| crystal | symmetry | case | method | remark | result | observed |
|---|---|---|---|---|---|---|
| delta-AuSn | P63/mmc | at 6 GPa | PBEsol | - | phonon contribution to the basal-plane electrical resistivity at 300 K 9.392 μΩ cm; c-axis electron-phonon resistivity at 300 K 12.54 μΩ cm; λ 0.461; average distance an electron travels between collisions at 300 K 10.96 nm | AuSn (P63/mmc) at ambient pressure: resistivity 11.1 μΩ cm (298 K) |
| Cd2Pr | Fd-3m | - | PBE | - | ΔH_f -0.32 eV atom⁻¹ | Cd2Pr (P-3m1): formation enthalpy -138 kJ/mol (298 K, solution calorimetry in liquid Sn) |
| dimolybdenum nitride | P42/mnm | - | WC | - | DOS near E_F (about ±0.2 eV) 0.739 states/eV per atom | - |
| KMgSb | P4/nmm | - | r2SCAN+rVV10 | - | density 3.27 g/cm3; energy of cohesion 2.59 eV atom⁻¹ | - |
| AlIr2Lu2 | Immm | wavelength: 633, thickness: 10 | r2SCAN+rVV10 | - | lowest plasma energy ħω_p over all polarisations 2.86 eV; ratio of the two largest principal plasma energies (smaller/larger) 0.55; R at 633 nm 50 %; plasmonic quality factor −ε_1/ε_2 at 633 nm 0.00; CIE 1976 lightness (L*) 73; colour coordinate a* 2 | - |
| W2Al3 | I4/mmm | - | LDA | - | elastic stiffness coefficient c33 304.9 GPa; elastic stiffness coefficient c44 112.4 GPa; ν_H 0.324 | - |
| AlAs3Ga2 | Cm | - | HSE06@PBE | - | calculated smallest direct gap 1.150 eV | - |
| BCNbV | R3m | - | PBEsol | - | lowest zone-center optical phonon frequency (negative if imaginary) 211.8 cm-1; phonon contribution to the basal-plane electrical resistivity at 300 K 36.55 μΩ cm; c-axis electron-phonon resistivity at 300 K 36.03 μΩ cm; λ 0.725; average distance an electron travels between collisions at 300 K 3.423 nm | - |
| O3PbRa | Imma | - | r2SCAN | - | density 9.79 g/cm3; E_compound − E_competing phases -28 meV per atom; energy of cohesion 4.41 eV atom⁻¹; N(E_F) 0.04 per eV per atom | - |
| GaHSnSr | P3m1 | - | PBEsol | - | K_0 44 GPa | - |
| CsCl-type CsI | Pm-3m | - | DD-RSH-CAM with spin-orbit coupling | - | calculated lowest direct band-to-band transition energy minus band gap in DD-RSH-CAM 0.00 eV | - |
| LiPd2Ga2 | P-3m1 | - | PBE | - | cell volume per atom 16.3 Å^3/atom | - |
| BiCaLi | Pnma | - | r2SCAN | - | density 5.44 g/cm3; energy of cohesion 2.95 eV atom⁻¹ | - |
| disodium tetratellurite | P-1 | - | derived from HSE06 and from r2SCAN's bands fitted to HSE06's (with spin-orbit coupling) | - | calculated energy gap including spin-orbit interaction 4.20 eV | - |
| CdCs4MgSe4 | I222 | - | HSE06 | - | calculated lowest direct bandgap 3.34 eV | - |
| C2SiW | P3m1 | +1% (0001) biaxial strain, out-of-plane dimension fixed | PBEsol | doubtful: the average over energy may be far from the value at the Fermi level itself, and can even change the other way | DOS near E_F (about ±0.2 eV) 0.354 states/eV per atom | - |